Calculated properties

ordered Ru₃Al₂.₅Ga₁.₅ (No. 6) / HSE06 (remark: doubtful: it includes the strain energy of another functional's geometry) / formation energy -0.55 eV atom⁻¹
Cu3Au-type TiIr₃ / r2SCAN+rVV10 / formation energy -0.78 eV atom⁻¹
rock-salt EuSe / BEEF-vdW / formation energy -2.05 eV atom⁻¹ [measured: formation enthalpy -450.4 kJ/mol (298.15 K, derived from mean atomisation enthalpy, Knudsen effusion mass spectrometry)]
Mg₂ScSbO₆ (No. 146) / PBEsol / formation energy -2.62 eV atom⁻¹
rhombohedral SnTe / r2SCAN+rVV10 / formation energy -0.28 eV atom⁻¹ [measured: SnTe (Fm-3m): formation enthalpy -61.3 kJ/mol, or -0.318 eV/atom (298 K)]
AcCuTe2 (P21/c) / r2SCAN+rVV10 / formation energy -1.19 eV atom⁻¹
Ti₃Rh₂ (No. 123) / r²SCAN / formation energy -0.66 eV atom⁻¹
BaSi (No. 63) / MS-B86bl / formation energy -0.43 eV atom⁻¹ [measured: formation enthalpy -100 kJ/mol, or -0.519 eV per atom (by Knudsen effusion)]
In₆N₂P₂SbAs (No. 1) / PBEsol / formation energy 0.01 eV atom⁻¹
Li₄NdTm₃Se₈ (No. 166) / r²SCAN / formation energy -1.94 eV atom⁻¹
LiCo₅Al₆ (No. 65) / r²SCAN / formation energy -0.45 eV atom⁻¹
PdRe2O8 (P-3) / r2SCAN+rVV10 / formation energy -1.44 eV atom⁻¹
La₂Ni₄ZnSn₃ (No. 115) / r²SCAN / formation energy -0.51 eV atom⁻¹
PtAu₂Zn (No. 99) / PBEsol / formation energy -0.22 eV atom⁻¹
Ca₂C₃ (No. 58) / PET-OMat-S (machine-learned potential) / formation energy -0.19 eV atom⁻¹
Ag₂SbAlS₄ (No. 82) / r²SCAN / formation energy -0.48 eV atom⁻¹
Hf₃Ge₂ (No. 127) / r2SCANh / formation energy -0.79 eV atom⁻¹
MgSi3 (R-3m) / r²SCAN / formation energy 0.09 eV atom⁻¹
ordered Cd₀.₂Hg₀.₆Zn₀.₂S (No. 160) / BEEF-vdW / formation energy -0.32 eV atom⁻¹
Ag₃InGa₂Se₆ (No. 82) / r2SCAN+rVV10 / formation energy -0.51 eV atom⁻¹
Ce3Ga3Ge2O10S3 (P-62c) / BEEF-vdW / formation energy -2.13 eV atom⁻¹
Ti₂Fe₃Al (No. 194) / r²SCAN / formation energy -0.31 eV atom⁻¹
Fe₂MnGa (No. 225) / PBE / formation energy -0.07 eV atom⁻¹
SrPd₂SnP (No. 107) / r2SCAN+SOC / formation energy -0.80 eV atom⁻¹